Laboratory data

formula & method & unit cell volume [Å³] \\
\hline
BaNdFe2O5 (Pmc21, 18 atoms per cell, diffraction) & experiment & 239.1 \\
LaCu5 (Zn5Ca type, P6/mmm, 6 atoms per cell) & experiment & 95.37 \\
KSnAs (P63mc, Z = 2) & experiment & 187.3 \\
SnSb (R-3m, hexagonal axes, 6 atoms per cell, diffraction) & experiment & 172.2 \\
Rb2KFeF6 (cubic elpasolite, Fm-3m, Z = 4) & experiment & 697.2 \\
Ta2GaC (MAX phase, P63/mmc, Z = 2) & experiment & 112.9 \\
TbTiGe (P4/nmm, 6 atoms per cell, powder X-ray diffraction) & experiment & 124.4 \\
Yb4As3 (anti-Th3P4 type, I-43d, Z = 4, powder, Guinier X-ray diffraction) & experiment & 679.4 \\
MoSe2 (2H, P63/mmc, Z = 2) & experiment & 120.8 \\
Er2CdS4 (Fd-3m, Z = 8, experimental value from ICSD) & experiment & 1368 \\
TiO2 (I41/amd, Z = 4, 298 K, diffraction) & experiment & 136.4 \\
PrNi5 (CaCu5 type, P6/mmm, Z = 1) & experiment & 84.61 \\